Calculated properties

1. Ni9O10 (C2/m): PBE+U (remark: the magnetic order is undecided) largest local moment 1.68 μ_B, μ_0M_s 0.25 T, spin polarization ratio at the Fermi energy (absolute value) 100 %, energy advantage of parallel spin alignment over the best alternative arrangement -29 meV per magnetic atom
2. Ba2CrMoO6 (P63mc): r²SCAN largest local moment 2.17 μ_B, μ_0M_s 0.17 T, energy advantage of parallel spin alignment over the best alternative arrangement 15 meV per magnetic atom
3. Gd4Mg2Pd3 (Cmmm): r²SCAN largest local moment 7.13 μ_B, μ_0M_s 0.00 T, spin polarization ratio at the Fermi energy (absolute value) 7 %, energy advantage of parallel spin alignment over the best alternative arrangement -14 meV per magnetic atom
4. Li2Fe4O7 (C2): r²SCAN+U largest local moment 3.66 μ_B, μ_0M_s 0.00 T, energy advantage of parallel spin alignment over the best alternative arrangement -304 meV per magnetic atom
5. NaEuAsS4 (Ama2): r²SCAN largest local moment 6.77 μ_B, μ_0M_s 0.00 T, energy advantage of parallel spin alignment over the best alternative arrangement -5 meV per magnetic atom
6. Ti2O3 (I213): r²SCAN+U+rVV10 largest local moment 0.74 μ_B, μ_0M_s 0.43 T, energy advantage of parallel spin alignment over the best alternative arrangement 6.5 meV per magnetic atom
7. TiCuHg2 (F-43m): r²SCAN largest local moment 0.91 μ_B, μ_0M_s 0.00 T, spin polarization ratio at the Fermi energy (absolute value) 0.0 %, energy advantage of parallel spin alignment over the best alternative arrangement -40 meV per magnetic atom
8. LaCo2Ge2 (I4/mmm): r²SCAN largest local moment 1.15 μ_B, μ_0M_s 0.00 T, spin polarization ratio at the Fermi energy (absolute value) 0.0 %, energy advantage of parallel spin alignment over the best alternative arrangement -26 meV per magnetic atom
9. Li5V3O8 (C2): r²SCAN largest local moment 1.16 μ_B, μ_0M_s 0.00 T, energy advantage of parallel spin alignment over the best alternative arrangement -11 meV per magnetic atom
10. VReCl6 (P312): r²SCAN+U largest local moment 2.40 μ_B, μ_0M_s 0.00 T, energy advantage of parallel spin alignment over the best alternative arrangement -44 meV per magnetic atom
11. LuScFe4 (F-43m): r²SCAN largest local moment 2.49 μ_B, μ_0M_s 0.91 T, spin polarization ratio at the Fermi energy (absolute value) 58 %, energy advantage of parallel spin alignment over the best alternative arrangement 115 meV per magnetic atom
12. MnCl (R-3m): r²SCANh largest local moment 4.34 μ_B, μ_0M_s 0.00 T, energy advantage of parallel spin alignment over the best alternative arrangement -324 meV per magnetic atom
13. ThU2O6 (Immm): r²SCAN largest local moment 1.67 μ_B, μ_0M_s 0.00 T
14. LiMg5NiMnO8 (Immm): r²SCAN+rVV10 largest local moment 3.34 μ_B, μ_0M_s 0.00 T, energy advantage of parallel spin alignment over the best alternative arrangement -59 meV per magnetic atom
15. WICl2 (Fdd2): r²SCAN+U (remark: the magnetic order is undecided) largest local moment 1.96 μ_B, μ_0M_s 0.00 T, energy advantage of parallel spin alignment over the best alternative arrangement 0.0 meV per magnetic atom
16. Sr2MnWO6 (P21/c): r²SCAN+U largest local moment 4.20 μ_B, μ_0M_s 0.00 T, energy advantage of parallel spin alignment over the best alternative arrangement -9 meV per magnetic atom [experimental value: ordered moment = 4.54 μB (for Mn, 2.4 K, neutron powder diffraction)]
17. UPtAs (P63mc): r²SCAN largest local moment 2.58 μ_B, μ_0M_s 0.55 T, spin polarization ratio at the Fermi energy (absolute value) 81 %, energy advantage of parallel spin alignment over the best alternative arrangement 5 meV per magnetic atom
18. LiCoNiGe (F-43m): r²SCAN largest local moment 1.22 μ_B, μ_0M_s 0.00 T, spin polarization ratio at the Fermi energy (absolute value) 0.0 %, energy advantage of parallel spin alignment over the best alternative arrangement -96 meV per magnetic atom
19. Li3NiF5 (R3m): r²SCAN+U largest local moment 1.76 μ_B, μ_0M_s 0.00 T, energy advantage of parallel spin alignment over the best alternative arrangement -1 meV per magnetic atom
20. A15 V3Au (Pm-3n): PBE largest local moment 0.25 μ_B, μ_0M_s 0.20 T, spin polarization ratio at the Fermi energy (absolute value) 6 %, energy advantage of parallel spin alignment over the best alternative arrangement 3 meV per magnetic atom
21. Gd2IrAu3Ga4 (P-4m2): r²SCAN largest local moment 7.13 μ_B, μ_0M_s 0.00 T, spin polarization ratio at the Fermi energy (absolute value) 0.0 %, energy advantage of parallel spin alignment over the best alternative arrangement -6 meV per magnetic atom
22. NaCo2(SeO4)2(OH)2 (P-1): r²SCAN+U largest local moment 2.60 μ_B, μ_0M_s 0.00 T, energy advantage of parallel spin alignment over the best alternative arrangement -13 meV per magnetic atom
23. BaLa4Cu5O15 (P4/m): r²SCAN largest local moment 0.45 μ_B, μ_0M_s 0.00 T, spin polarization ratio at the Fermi energy (absolute value) 0.0 %, energy advantage of parallel spin alignment over the best alternative arrangement -8 meV per magnetic atom
24. Eu(PF6)F (Cm): r²SCAN+rVV10 (remark: the magnetic order is undecided) largest local moment 6.71 μ_B, μ_0M_s 0.70 T, energy advantage of parallel spin alignment over the best alternative arrangement 0.0 meV per magnetic atom
25. MnGeF8 (C2/c): r²SCAN+U (remark: the magnetic order is undecided) largest local moment 2.37 μ_B, μ_0M_s 0.00 T, energy advantage of parallel spin alignment over the best alternative arrangement 0.0 meV per magnetic atom
26. PuGa2Al2 (I4/mmm): PBE largest local moment 5.19 μ_B, μ_0M_s 0.00 T, spin polarization ratio at the Fermi energy (absolute value) 0.0 %, energy advantage of parallel spin alignment over the best alternative arrangement -23 meV per magnetic atom
27. LiO3 (Cmc21): r²SCAN largest local moment 0.29 μ_B, μ_0M_s 0.00 T, energy advantage of parallel spin alignment over the best alternative arrangement -16 meV per magnetic atom
28. NH4NiCl3 (P63): r²SCAN largest local moment 1.60 μ_B, μ_0M_s 0.00 T, energy advantage of parallel spin alignment over the best alternative arrangement -2 meV per magnetic atom
29. Li2Co3S4 (C2/c): r²SCAN largest local moment 2.22 μ_B, μ_0M_s 0.00 T, energy advantage of parallel spin alignment over the best alternative arrangement -133 meV per magnetic atom
30. MnOF (Pmmn): r²SCAN+rVV10 largest local moment 3.38 μ_B, μ_0M_s 0.00 T, spin polarization ratio at the Fermi energy (absolute value) 0.0 %, energy advantage of parallel spin alignment over the best alternative arrangement -1 meV per magnetic atom
31. Mn4FeCoGe4 (Pmm2): r²SCAN largest local moment 3.54 μ_B, μ_0M_s 1.29 T, spin polarization ratio at the Fermi energy (absolute value) 8 %, energy advantage of parallel spin alignment over the best alternative arrangement 9.2 meV per magnetic atom
32. Gd3Bi3O8Cl2 (P4mm): PBE largest local moment 6.82 μ_B, μ_0M_s 0.29 T, energy advantage of parallel spin alignment over the best alternative arrangement -3 meV per magnetic atom